Crystal  Symmetry  Case  measured  Functional  Remark  Result
rock-salt BaSe  Fm-3m  -3% uniaxial strain along [111]  unstrained BaSe (Fm-3m): volume = 35.94 Å³/atom (diffraction)  LDA+SOC  -  volume 33.8 Å³/atom
tetragonal WMoGe<sub>2</sub>Si<sub>2</sub>  P4/mmm  -  -  optB88-vdW  -  volume 14.8 Å³/atom
tetragonal Cu<sub>8</sub>Sn  I4/mmm  -  -  r²SCAN  -  volume 12.6 Å³/atom
trigonal Al<sub>2</sub>GaN<sub>3</sub>  P-3m1  -  -  PBEsol on HSE06 bands+SOC  -  electron mobility at 300 K (mean over directions) 502.0 cm²/(V s); electron mobility at 300 K (in the basal plane) 486.0 cm²/(V s); electron mobility at 300 K (along c) 533.9 cm²/(V s)
half-Heusler YNiSb  -  -  volume = 20.96 Å³/atom (diffraction)  GGA-PBEsol  -  volume 20.6 Å³/atom
PtNiAl3  P3m1  -  -  PET-OMat-S (machine-learned potential)  -  lowest optical phonon at the zone centre (negative if imaginary) 142.1 cm⁻¹
rhombohedral YMg<sub>2</sub>B<sub>6</sub>  R-3m  -  -  PET-OMAD-S (machine-learned potential)  -  transverse speed of sound in a polycrystal 5.924 km/s; elastic Debye temperature 889.9 K
tetragonal TiRhAl<sub>2</sub>  P4/mmm  -  -  GGA-PBE  -  resistivity times mean free path, ρλ (in the basal plane) 8.850 10⁻¹⁶ Ω m²; resistivity times mean free path, ρλ (along c) 15.61 10⁻¹⁶ Ω m²
trigonal SrZnSbH  P3m1  -  -  r²SCAN  -  density 5.36 g/cm³; energy above competing phases -86 meV/atom; cohesive energy 2.79 eV/atom
cubic KTl<sub>2</sub>Cl<sub>6</sub>  Fd-3m  -  -  r2SCAN+rVV10  -  volume 37.0 Å³/atom
monoclinic Pt<sub>2</sub>OsS<sub>6</sub>  C2/m  -  -  r²SCAN  -  density 8.11 g/cm³; energy above competing phases 151 meV/atom; cohesive energy 4.45 eV/atom; states at Fermi level 0.46 per eV per atom
GaAs with 35% AlAs, doped with 10^19 cm⁻³ Be, grown at 875 °C with anion share 0.6  -  -  -  VASP (PBEsol with hybrid band edges)  in holes, at the solubility limit  log10 of the doping limit per cm³ 19.55
tetragonal RbBaCu<sub>2</sub>Te<sub>4</sub>  P4mm  -  -  r²SCAN  -  density 5.85 g/cm³; energy above competing phases 39 meV/atom; cohesive energy 3.27 eV/atom; states at Fermi level 0.27 per eV per atom
Bi3CdO5I  P21  -  -  r²SCAN  -  electronic permittivity 5.41
rhombohedral RbPt<sub>2</sub>Se<sub>3</sub>  R-3m  -  -  r2SCAN+rVV10  -  density 7.52 g/cm³; energy above competing phases -42 meV/atom; cohesive energy 4.26 eV/atom
hexagonal ScAgSn  P-62m  -  -  r²SCAN  -  shear modulus 42 GPa; Young's modulus 108 GPa
AgGaTe2  I-42d  -  -  GLLB-SC  -  mean electron mass 0.06 m_e
Ca(BH4)2  P42/m  -  Ca(BH4)2 (phase not stated): density = 1.069 g/cm³  r2SCAN+rVV10  -  density 1.22 g/cm³; energy above competing phases 6 meV/atom; cohesive energy 3.45 eV/atom
Pb3Zn3TeS2Se3  P31m  -  -  PET-OMat-S (machine-learned potential)  -  lowest optical phonon at the zone centre (negative if imaginary) 25.79 cm⁻¹
orthorhombic CoAlVO<sub>4</sub>  Imma  -  -  r²SCAN  -  net moment 0.14 μB/atom
tetragonal CsTcP  P4/nmm  -  -  r²SCAN  -  density 5.38 g/cm³; energy above competing phases 30 meV/atom; cohesive energy 3.90 eV/atom; states at Fermi level 0.69 per eV per atom
hexagonal ordered ScTe<sub>0.5</sub>Se<sub>0.5</sub>  P-6m2  -  -  GGA-PBEsol  -  resistivity at 300 K of a square wire 8 nm wide 53.9 μΩ cm
KLi3Se2  C2/m  -  -  r2SCAN+rVV10  without LO-TO splitting  top optical phonon 506 cm-1
tetragonal NaAlSiS<sub>4</sub>  I-4  -  -  r²SCAN  -  volume 23.6 Å³/atom